DFT results

Within DFT (r2SCAN), Ca1 Mg2 Sn2 (space group I4/mmm, #139) is found to have an E_hull of 58 meV per atom, a cohesive energy of 2.82 eV/atom, a N(EF) of 0.29 per eV per atom, a Sommerfeld parameter γ from the bare DOS at EF of 3.45 mJ/(mol K²), a density of 4.02 g/cc and a SOC-corrected formation energy of -0.417 eV/atom.
Ni1 Sr3 (space group Pnma, #62) was studied in DFT (r2SCAN), where its E_hull equals 107 meV per atom, its cohesive energy equals 2.42 eV/atom, its N(EF) equals 0.62 per eV per atom, its Sommerfeld parameter γ from the bare DOS at EF equals 5.80 mJ/(mol K²) and its density equals 3.49 g/cc.
Mo3 Pd1 Ti4 (space group Pmmm, #47) was studied in DFT (r2SCAN), where its E_hull equals 53 meV per atom, its cohesive energy equals 5.19 eV/atom, its N(EF) equals 1.05 per eV per atom, its Sommerfeld parameter γ from the bare DOS at EF equals 19.84 mJ/(mol K²) and its density equals 7.79 g/cc.
Al2 Au1 Pd2 (space group Cmc2_1, #36) was studied in DFT (r2SCAN), where its E_hull equals 81 meV per atom, its cohesive energy equals 4.42 eV/atom, its N(EF) equals 0.32 per eV per atom, its Sommerfeld parameter γ from the bare DOS at EF equals 3.75 mJ/(mol K²), its density equals 10.05 g/cc and its SOC-corrected formation energy equals -0.671 eV/atom.
Within DFT (r2SCAN), C1 Ge2 Nb2 Y2 (space group I4/mmm, #139) is found to have an E_hull of 109 meV per atom, a cohesive energy of 5.95 eV/atom, a N(EF) of 0.52 per eV per atom, a Sommerfeld parameter γ from the bare DOS at EF of 8.54 mJ/(mol K²) and a density of 6.35 g/cc.
Cu2 Hg1 S3 Se1 Sn1 (space group Cm, #8) was studied in DFT (r2SCAN), where its E_hull equals 26 meV per atom, its cohesive energy equals 3.23 eV/atom, its N(EF) equals 0.004 per eV per atom, its Sommerfeld parameter γ from the bare DOS at EF equals 0.072 mJ/(mol K²), its density equals 5.83 g/cc and its SOC-corrected formation energy equals -0.372 eV/atom.
Measurements on NdPt (Pnma) find a formation enthalpy of -208.8 kJ/mol, or -1.082 eV/atom (direct synthesis calorimetry at 1477 K). Within DFT (r2SCAN), NdPt (space group Cmcm) (remark: 4f levels left out) is found to have an E_hull of 6 meV per atom, a N(EF) of 0.64 per eV per atom, a Sommerfeld parameter γ from the bare DOS at EF of 3.00 mJ/(mol K²), a density of 11.69 g/cc and a SOC-corrected formation energy of -1.227 eV/atom.
Ga4 Zn1 (space group Fmmm, #69) was studied in DFT (r2SCAN), where its E_hull equals 148 meV per atom, its cohesive energy equals 2.42 eV/atom, its N(EF) equals 0.37 per eV per atom, its Sommerfeld parameter γ from the bare DOS at EF equals 4.30 mJ/(mol K²) and its density equals 6.52 g/cc.
Al1 Au3 Ba2 Zn4 (space group P-4m2, #115) was studied in DFT (r2SCAN), where its E_hull equals 60 meV per atom, its cohesive energy equals 2.85 eV/atom, its N(EF) equals 0.51 per eV per atom, its Sommerfeld parameter γ from the bare DOS at EF equals 11.9 mJ/(mol K²), its density equals 8.51 g/cc and its SOC-corrected formation energy equals -0.477 eV/atom.
Co1 Cr2 V3 (space group P4/mmm, #123) was studied in DFT (r2SCAN), where its E_hull equals 63 meV per atom, its cohesive energy equals 4.33 eV/atom, its N(EF) equals 0.81 per eV per atom, its Sommerfeld parameter γ from the bare DOS at EF equals 11.40 mJ/(mol K²) and its density equals 7.08 g/cc.
Ca2 Pd5 Zn12 (space group R-3m, #166) was studied in DFT (r2SCAN), where its E_hull equals 66 meV per atom, its cohesive energy equals 2.64 eV/atom, its N(EF) equals 0.37 per eV per atom, its Sommerfeld parameter γ from the bare DOS at EF equals 16.7 mJ/(mol K²) and its density equals 7.49 g/cc.
Within DFT (r2SCAN), Pt1 Si1 Zn1 (space group Pnma, #62) is found to have an E_hull of 0.0 meV per atom, a cohesive energy of 4.46 eV/atom, a N(EF) of 0.29 per eV per atom, a Sommerfeld parameter γ from the bare DOS at EF of 2.04 mJ/(mol K²), a density of 10.11 g/cc and a SOC-corrected formation energy of -0.512 eV/atom.